Laboratory data

formula, source, unit cell volume [Å³]
"Mo4O11 (Pna21, Z = 4, diffraction)", lab-measured, 901.8